DFT results

## Fe$_2$RhO (space group P3m1)
r2SCAN results
largest sphere-integrated spin magnetic moment: 3.37 μ_B

## CrGe (space group Amm2)
r2SCAN results
unscreened plasma frequency: 1.85 eV
root mean square (RMS) electron velocity on the Fermi surface: 1.89 ×10⁵ m/s
interconnect figure of merit ρλ: 33.8 ×10⁻¹⁶ Ω m²
plasma frequency along the direction where it is lowest: 1.31 eV
maximum plasma frequency: 2.12 eV
figure of merit ρλ along the optimal transport axis: 27.3 ×10⁻¹⁶ Ω m²

## LaSc$_2$Ga$_3$ (space group P4/mmm), ε$_{biax}$ = +1.6% in the (001) plane
r2SCAN results
remark: without LO-TO splitting
top zone-centre optical mode: 228 cm^-1

## NaLuS$_2$ (space group R$\bar{3}$m), ε$_{biax}$ = +1.5% in the (0001) plane
AM05 results
volume: 21.9 Å³/atom
measured: unstrained NaLuS2 (R-3m): volume = 21.49 Å³/atom (293 K, diffraction)

## Ba2InSbO6 (space group Fm-3m), electrons
r2SCAN + SOC results
Seebeck coefficient at 900 K and a carrier concentration of 1e+18 cm⁻³: -440 uV/K
Seebeck coefficient at 900 K and a carrier concentration of 1e+19 cm⁻³: -247 uV/K
Seebeck coefficient at 900 K and a carrier concentration of 1e+20 cm⁻³: -91 uV/K

## BaSrMnS$_3$ (space group Pnma)
r2SCAN+rVV10 results
hull distance: 29 meV atom⁻¹
E$_{coh}$ per atom: 4.83 eV per atom
mass per unit volume: 4.12 g cm⁻³

## BaTiO3 (space group Amm2)
r2SCAN results
average high-frequency dielectric constant ε$_∞$: 5.29
measured: BaTiO3 (P4mm): electronic permittivity = 5.76 (approximate, square of visible refractive index 2.4)

## CuZn$_2$InSe$_4$ (space group I$\bar{4}$2m), point defect $\mathrm{Cr_{Zn}}$
r2SCAN with HSE06 band edges results
zero-phonon line for electron capture in charge state +1: 0.85 eV
Franck–Condon shift for electron capture at charge +1: 0.16 eV
mean energy of the phonons coupled to electron capture by a center of charge +1: 21 meV
lower bound on the Huang–Rhys factor S for electron capture in charge state +1: 7.5
classical barrier for electron capture by multiphonon emission at a center of charge +1: 0.75 eV
PL peak position for radiative electron capture by the +1 charge state: 0.69 eV